Calculated properties

formula  symmetry  system  measured  functional  remark  result
Mg₂RhIn₃  Pmma  -  -  r²SCAN  -  CIE 1976 lightness 84; colour parameter a* -1; colour coordinate b* 3; CIELAB chroma C* 3
alpha-Al₂O₃  -  complex formed by a Si-for-Al substitution and a Ge-for-Al substitution (Si_Al–Ge_Al)  -  HSE06  shallow levels aren't counted  maximum stable defect charge q 2 e; q_min (most negative stable charge) -2 e
La2Pd6Zn  P-3m1  -  -  r²SCAN  -  CIE 1976 lightness 76; colour parameter a* 0.00; colour coordinate b* -1; CIELAB chroma C* 1
Cu₂MoO₄  C2/c  -  -  GGA-PBEsol  -  conduction-band effective mass 1.03 m0
Pd₅Au₂Zn₂  C2/m  -  -  r²SCAN  -  average interband contribution to Im(ε) in the 800–2500 nm range 39
Fe2CrAl  P4/mmm  -  Fe2CrAl (Fm-3m): saturation moment per atom 0.3952 μB (2 K, SQUID)  r²SCAN  -  total magnetic moment per atom 0.00 Bohr magnetons per atom
Eu₂GeSe₄  P2₁  -  -  r²SCAN+rVV10  -  saturation magnetic polarisation Js 0.86 T
ZrTiN  C2/m  (010) surface, 4.7 Å film  -  HSEsol  -  vacuum work function 3.26 eV